Computed values

Q: What does DFT (r2SCAN) give for Ba2CaCu2 (P4/mbm)?
A: The rigidity modulus is 10.5 GPa, the Young's modulus is 27.0 GPa, the Poisson ratio (ν) is 0.29, the density is 4.36 g/cc, the bulk modulus of elasticity is 21.0 GPa and the universal anisotropy index A^U is 0.80.

Q: What does r2SCAN+rVV10 give for SrCl2·2H2O (C2/c)?
A: The mean Sr on-site force constant is 93 N/m, the mean O on-site force constant is 542 N/m, the mean H on-site force constant is 259 N/m and the mean Cl on-site force constant is 54 N/m.

Task: estimate the r2SCAN+rVV10 result for cubic lithium iodide (100) covered by hexagonal PtSb(10-10).
Answer: minimum interfacial distance 3.19 Å and interfacial dipole 0.12 eV

Task: estimate the hybrid DFT (HSE06) result for Sr on Hf's site next to Y on Hf's site in HfZrO4 (Pc) (an ordered alloy) (remark: the host may rearrange around Sr_Hf–Y_Hf(+2); the host may rearrange around Sr_Hf(+2); the host may rearrange around Y_Hf(+1)).
Answer: E_bind (positive = bound) for Fermi level at the host's own trapped hole's level 0.11 eV

Task: estimate the DFT (PBEsol) result for MoPt (P4/mmm, No. 123).
Answer: lowest optical phonon frequency at Γ (imaginary shown as negative) 135.7 cm⁻¹, phonon resistivity ρ_ph perpendicular to c at T = 300 K 23.23 μΩ·cm, c-axis electron-phonon resistivity at 300 K 23.32 μΩ·cm, electron-phonon mass enhancement parameter λ 0.863 and electronic MFP λ_e (T = 300 K) 3.891 nm

Q: What does r2SCAN+rVV10 give for CsRbTcI6 (P312, No. 149)?
A: The effective mass of holes in the c direction is 13 mₑ.

Task: estimate the PET-OMAD-S (machine-learned potential) result for Rh3Zn2Bi (P-3m1, No. 164).
Answer: lowest optical phonon frequency at Γ (imaginary shown as negative) 102.3 cm⁻¹

Q: What does hybrid DFT (HSE06) give for Cs4RbNaSb2 (P-6m2)?
A: The calculated min. direct gap is 0.88 eV, the calculated band gap including spin-orbit coupling is 0.56 eV and the calculated direct band gap with SOC is 0.70 eV.

Task: estimate the DFT (r2SCAN) result for a crystalline Mo3NbN4/a-HfO2 stack, with 2 interfacial O atoms per nm² (remark: a learned potential made the glass; this method failed its lab check).
Answer: effective work function 4.471 eV

Q: What does r2SCAN+rVV10 give for melt-quenched amorphous (SiO2)0.64(Li2O)0.36 (remark: a learned potential made the glass)?
A: The constant-volume specific heat (harmonic approximation, 100 K) is 0.334 J/(g K), the constant-volume specific heat (harmonic approximation, 150 K) is 0.548 J/(g K), the constant-volume specific heat (harmonic approximation, 200 K) is 0.725 J/(g K), the constant-volume specific heat (harmonic approximation, 250 K) is 0.867 J/(g K), the constant-volume specific heat (harmonic approximation, 300 K) is 0.980 J/(g K) and the constant-volume specific heat (harmonic approximation, 400 K) is 1.14 J/(g K).

Q: What does r2SCAN+U give for Co2Ta2O7 (C2/m, No. 12)?
A: The AFM–PM transition temperature T_N is 16 K, the mean-field critical temperature is 26 K, the Weiss temperature θ_W is -22 K, the spin wave (SW) bandwidth W_SW is 5.1 meV, the maximum spin wave speed c_max is 2.1 km s⁻¹ and the magnon velocity (minimum) is 1.2 km s⁻¹.

In experiments on YAl2 (Fd-3m), the density is 3.933 g/cm³ (X-ray density) and the bulk modulus is 80 GPa.
Q: What does DFT (r2SCAN) give for cubic Laves phase YAl2?
A: The rigidity modulus is 68.5 GPa, the Young's modulus is 162 GPa, the Poisson ratio (ν) is 0.18, the density is 3.92 g/cc, the bulk modulus of elasticity is 85.6 GPa and the universal anisotropy index A^U is 0.06.

Task: estimate the DFT (r2SCAN) result for Li2ThSnSe4 (P2/m, No. 10) (-1% biaxial strain parallel to (001)) (remark: doubtful).
Answer: mean high-frequency relative permittivity 7.888 and orientationally averaged refractive index in the long-wavelength limit 2.808

Q: What does r2SCAN + SOC give for C12H21NO3S (P2_1, No. 4)?
A: The r²SCAN energy gap with spin-orbit interaction is 5.10 eV.

Task: estimate the DFT (r2SCAN) result for Hf2ReMn3 (P63/mmc).
Answer: density 12.49 g/cc, formation energy with respect to competing phases -10 meV atom⁻¹, E_coh 5.28 eV/atom and electronic density of states at the Fermi level N(E_F) 0.88 per eV per atom

Q: What does optB86b-vdW give for Ca3GeF2 (Cmcm, No. 63)?
A: The calculated direct band gap is 0.963 eV.

Task: estimate the r2SCAN+U+rVV10 result for RbCdFe2Br8 (C2/m).
Answer: Fe–Br nearest-neighbor distance 2.36 Å, Cd–Br nearest-neighbor distance 2.74 Å and Rb–Br nearest-neighbor distance 3.44 Å

Task: estimate the r2SCAN+rVV10 result for Cs3Ag2CaCl9 (P-3m1).
Answer: DOS at the Fermi level 0.31 per eV per atom

Task: estimate the DFT (r2SCAN) result for Sc3Pd2Ag4 (C2/c, No. 15).
Answer: mean Bader effective charge Q_B of Sc 1.59 e, mean Bader effective charge Q_B of Pd -1.01 e and mean Bader effective charge Q_B of Ag -0.68 e

Task: estimate the DD-RSH-CAM result for an interstitial H atom in orthorhombic CsAgCl2.
Answer: ε(+1/-1) − E_v 3.44 eV and E_c − ε(+1/-1) 2.31 eV

Task: estimate the DFT (r2SCAN) result for ZrV2Mn3 (P4/mmm, No. 123).
Answer: per-atom electron population of the occupied Zr(4d) states 3.3, band center ε_4d − E_F of occupied Zr states -1.73 eV, per-atom electron population of the occupied V(3d) states 3.9, band center ε_3d − E_F of occupied V states -1.73 eV, per-atom electron population of the occupied Mn(3d) states 5.7 and band center ε_3d − E_F of occupied Mn states -2.51 eV

Q: What does hybrid DFT (HSE06) give for Ba3Cu6SiGe2 (C2/m) (C2/m order with 56% unlike pairs) (remark: doubtful: it includes the strain energy of another functional's geometry)?
A: The ΔE relative to the C2/m ordered structure (67% unlike pairs) is -0.139 meV atom⁻¹.

Q: What does r2SCAN + SOC give for holes in RbLi(BH4)2 (Cmc21) (remark: The holes are so heavy that they may hop rather than move in bands, which the calculation assumes)?
A: The thermoelectric power at 900 K and a carrier density of 1e+18 cm⁻³ is 905 μV K⁻¹, the thermoelectric power at 900 K and a carrier density of 1e+19 cm⁻³ is 707 μV K⁻¹, the thermoelectric power at 900 K and a carrier density of 1e+20 cm⁻³ is 508 μV K⁻¹ and the thermoelectric power at 900 K and a carrier density of 1e+21 cm⁻³ is 309 μV K⁻¹.

Q: What does DFT (r2SCAN) give for Sc3Ir2Ga (P4/mmm, No. 123)?
A: The calculated energy band gap is 0.00 eV.

Q: What does DFT (r2SCAN) give for xenotime-type HoAsO4 (300 K)?
A: The cubic anharmonic force as a percentage of the harmonic force at classical thermal displacements is 14, the percent of heat-carrying phonon scattering due to four-phonon processes is 5 and the percentage of lattice thermal conductivity from wave-like tunnelling is 3.

Q: What does DFT (r2SCAN) give for interstitial H at the C49-TiSi2(021)/Si(110) interface (1.19×10¹⁴/cm²) (remark: the contact is strongly strained; an idealized interface; this method failed its lab check)?
A: The energy of an interstitial in bulk Si relative to the main interface site is 1.72 eV, the energy change on moving from the main interface site to an interstitial site in the interface is 0.00 eV, the relative substitution energy, Si site, C49-TiSi2 bulk, vs. main interface site is 1.10 eV and the interstitial impurity energy in bulk C49-TiSi2 relative to the main interface site is 1.04 eV.

When BN (hexagonal (h-BN), P63/mmc) is measured, the smallest direct gap is 6.4 eV (film, 300 K, photocurrent spectroscopy).
Q: What does TASK give for r-BN (R3m) (+2% uniaxial strain along [11-20], other dimensions held)?
A: The calculated direct band gap is 6.244 eV.

Q: What does DFT (r2SCAN) give for Ti6PdIn (Pm-3, No. 200)?
A: The density of electronic states g(E) within roughly 0.2 eV on either side of the Fermi level is 1.142 states/eV per atom.

Task: estimate the DFT (PBEsol) result for CaMgSn2O6 (R3, No. 146).
Answer: static k value 11.0

Task: estimate the r2SCAN+rVV10 result for CsCoZrSe3 (P21/m).
Answer: effective mass of holes in the b direction 1.6 mₑ, hole eff. mass (16° from bc-plane normal) 8.6 mₑ and effective mass of holes at 16° to the c-axis 20 mₑ

Task: estimate the DFT (PBEsol) result for LuSbO4 (P2/c, No. 13) (at the lattice parameters of LuBiO4).
Answer: calculated energy band gap 1.73 eV

Task: estimate the r2SCAN+D3 result for K2PdSe10 (Pbam, No. 55).
Answer: unit-cell parameter a 8.327 Å, b-axis length 16.494 Å and cell length c 10.990 Å